| Formula | Symmetry | System | Functional | Cell volume per atom [Å^3/atom] | measured |
|---|---|---|---|---|---|
| ordered TaW0.5Mo0.5 | P4mm | - | DFT (r2SCAN) | 16.8 | - |
| La2NiAlO6 | R-3 | no spin | DFT (r2SCAN) | 11.1 | - |
| NaHTe | P21/m | - | r2SCAN50+SOC | 23.8 | - |
| La2NiB10 | Pbam | - | DFT (r2SCAN) | 10.4 | - |
| SnSb2Te4 | R-3m | - | r2SCAN+rVV10 | 32.6 | volume = 31.94 Å³/atom (diffraction) |
| In6S7 | P2_1/m | - | DFT (LDA) | 21.8 | volume = 22.86 Å³/atom (diffraction) |
| antifluorite Be2C | - | - | DFT (r2SCAN) | 6.7 | volume = 6.77 Å³/atom (diffraction) |
| Cu2Al2TeS3 | C2 | - | DFT (r2SCAN) | 20.4 | - |
| RbTaF3 | Pm-3m | (001) in-plane biaxial strain of -2.25% | DFT (r2SCAN) | 15.7 | - |
| HfSnS2Te2 | Imma | (001) in-plane biaxial strain of +1.2% | rev-vdW-DF2 | 28.5 | - |
| HgAu2S2 | C2/m | - | r2SCAN+rVV10 | 23.9 | - |
| PSe2 | C2 | - | r2SCAN+D3(BJ) | 26.3 | - |